r²SCAN gives GaPtO₄ (space group I4₁md, tetragonal) a σ_abs/V for a small spherical nanoparticle in water at λ = 400–700 nm of 6.6 μm²/μm³ and a σ_abs/V for a small spherical nanoparticle in water at λ = 700–1350 nm of 12 μm²/μm³.

r²SCAN+rVV10 gives In₂LaSr₂Sb₄ (space group C2/m, monoclinic) a cell volume per atom of 32.6 A^3/atom.

r²SCAN with HSE06 band edges gives Arᵢ in GaN a no. of unpaired electrons for defect charge +2 of 0.00, a no. of unpaired electrons for defect charge +1 of 1 and a no. of unpaired electrons for defect charge 0 of 0.00.

r²SCAN gives Ga₃Cu₂La (space group P6/mmm, hexagonal) a single-crystal elastic constant C11 of 151 GPa, a single-crystal elastic constant C12 of 66.8 GPa, a single-crystal elastic constant C13 of 63.8 GPa, a single-crystal elastic constant C33 of 182 GPa and a single-crystal elastic constant C44 of 65.1 GPa.

r²SCAN+rVV10 with HSE06 band edges predicts that Sc_{Sb} in ScSbSe₃ (space group R3m, rhombohedral) (at the chemical potential limit most favorable to the defect) has a formation energy for EF in the middle of the band gap of 0.05 eV.

r²SCAN+rVV10 gives Ba4Sb2O (space group I4mm) an E_f of -1.81 eV atom⁻¹.

r²SCAN gives Al₂Mg₃Sc₂ (space group Cmmm, orthorhombic) a maximum ρλ over the transport axes of 37.3 ×10⁻¹⁶ Ω m².

r²SCAN+rVV10 predicts that tetragonal AlInAs₂(100) [zincblende (110)] deposited on tetragonal AlInP₂(100) [zincblende (110)] has a separation work of 2.08 J m⁻², a minimum interfacial distance of 2.37 angstrom and an interface dipole of -0.0475 eV.

r²SCAN+rVV10 gives C₁₆H₁₈Cu₃N₂O₁₈P₄ (space group P1̄, triclinic) a band gap pressure coefficient of 44.5 meV/GPa, a calculated band gap volume deformation potential of -0.98 eV, a calculated direct-gap volume deformation potential aV of -0.98 eV, a logarithmic volume derivative of the magnetic moment of -0.02 and a K of 22.1 GPa.

r²SCAN shifted to the HSE06 gap gives LaAsO3 (space group R3m) an ordinary refractive index at 589 nm of 1.85 and a refractive index along the c axis at 589 nm of 1.80.

r²SCAN gives W₃Nb₆Ta (space group P2₁/m, monoclinic) a cell volume per atom of 17.3 A^3/atom.

r²SCAN gives a TlSi/a-ZrO₂ stack (remark: a learned potential made the glass) a vacuum work function of the electrode cleaved from the insulator of 4.044 eV and an unrelaxed W_sep of 0.864 J m⁻².

TM predicts that FeCoNi3 (space group I4mm) (remark: doubtful: it includes the strain energy of another functional's geometry) has an E_f of -0.01 eV atom⁻¹.

r²SCAN gives AgPdYLa (space group Amm2, orthorhombic) a cell volume per atom of 25.3 A^3/atom.

HSE06+D3 predicts that a 2D form of ZrHfS₄ (space group C2/m, monoclinic) (1 monolayer) has a cleaving energy of 0.24 J m⁻².

HSE predicts that Rb2SnTe2Se (space group P-1) has a calculated bandgap energy of 2.27 eV.

r²SCAN predicts that Zn₂Ag₃Mg (space group Cmmm, orthorhombic) has a σ_abs/V for a small spherical nanoparticle in water at λ = 400–700 nm of 19 μm²/μm³ and a σ_abs/V for a small spherical nanoparticle in water at λ = 700–1350 nm of 1.1 μm²/μm³.

r²SCAN gives Mn₂WV₃ (space group P4/mmm, tetragonal) a CIELAB lightness L* of 79, a CIE a* of 2, a color parameter b* of 3 and a colour coordinate C* (CIELAB) of 3.

r²SCAN+rVV10 with HSE06 band edges gives trigonal GeO₂(101̄0) with a tetragonal YSi₂(103) overlayer (remark: this method failed a lab check: a barrier's change between two metals on one substrate) a Schottky barrier height for electrons of 0.93 eV and a Schottky barrier height for holes of 4.50 eV.

RPA+ on r²SCAN's orbitals gives F interstitial migration in rhombohedral TaLiO₃ (singly negative) (remark: this method missed its lab check) a 3D migration barrier of 0.60 eV.

r²SCAN+rVV10 predicts that Tl2IrBr2F4 (space group C2/m) has a ⟨μ_spin(Ir)⟩ including induced moments of 1 μB.

In the lab, CuSrO2 (Cmcm) shows a highest zone-centre phonon of 580 cm⁻¹ (single crystal, polarized far-infrared reflectivity fit). r²SCAN gives orthorhombic CuSrO₂ (remark: without LO-TO splitting) a maximum zone-center phonon frequency (no LO-TO splitting) of 569 cm^-1.

r²SCAN+U gives the (001) surface of FeHP2O7 (space group P21/c) (ending in H over Fe) a surface formation energy of 0.70 J m⁻².

r²SCAN gives Vac_{N}× (site 1 of 3) in WYN₃ (space group Pmc2₁, orthorhombic) (30 atoms per supercell, pure elements as reference) a formation enthalpy of 2.83 eV.

HSE gives AlRu₂P (space group P4/mmm, tetragonal) a calculated bandgap energy of 0.00 eV.

Experiment gives Lu2SrSe4 (Pnma) a density of 6.74 g/cm³ (CaFe2O4 type, X-ray density). r²SCAN+rVV10 gives Lu₂SrSe₄ (space group Pnma, orthorhombic) a mass density of 6.76 g cm⁻³, a formation energy ΔEcp relative to the most competing phases of -36 meV per atom and a cohesive energy per atom of 5.33 eV atom⁻¹.

r²SCAN predicts that Co₃Zr₄Si (space group Pm, monoclinic) has an electron occupation of the 4d subshell per zirconium atom of 3.1, an occupied Zr 4d band centre relative to EF of -2.07 eV, an electron occupation of the 3d subshell per cobalt atom of 7.9, an occupied Co 3d band centre relative to EF of -1.94 eV, an electron occupation of the 3p subshell per silicon atom of 3.1 and an occupied Si 3p band centre relative to EF of -3.11 eV.

r²SCAN shifted to the HSE06 gap gives RbTl2Ga3F12 (space group R-3m) an absorption threshold for vertical transitions at α = 1 μm⁻¹ of 6.47 eV, a calculated onset–gap separation (E_onset − E_gap) of 0.12 eV, an absorption threshold for vertical transitions at α = 10 μm⁻¹ of 6.58 eV, an optical absorption coefficient for vertical transitions at a wavelength of 589 nm of 0.00 per μm and a theoretical maximum power conversion efficiency of a 0.5 μm thick solar cell from direct absorption of 0.0 %.

r²SCAN+U shifted to the HSE06 gap predicts that PaCrSiO₆ (space group P3̄1c, trigonal) has a static refractive index n(0) of 2.12, an electronic dielectric constant of 4.51, a refractive index at 589 nm of 2.18, a long-wavelength birefringence of 0.159, a birefringence at 589 nm of 0.169 and an Abbe value of 29.

r²SCAN+U predicts that Mo₂EuFrO₈ (space group P3̄m1, trigonal) has an electric field gradient (EFG) Vzz at francium nuclei of -8.49 ×10²¹ V/m², a (Vxx − Vyy)/Vzz at the Fr site of 0.15, an electric field gradient (EFG) Vzz at molybdenum nuclei of 1.08 ×10²¹ V/m², a (Vxx − Vyy)/Vzz at the Mo site of 0.15, a modulus of the molybdenum nuclear quadrupole coupling e²Qq/h of 0.576 MHz and a highest nuclear quadrupole resonance frequency of molybdenum of 0.172 MHz.

r²SCAN predicts that In₄ScBa₃ (space group P4/mmm, tetragonal) has a DOS(EF) of 0.68 per eV per atom.

HSE gives InYNa₂I₆ (space group R3, rhombohedral) a cell volume per atom of 42.1 A^3/atom.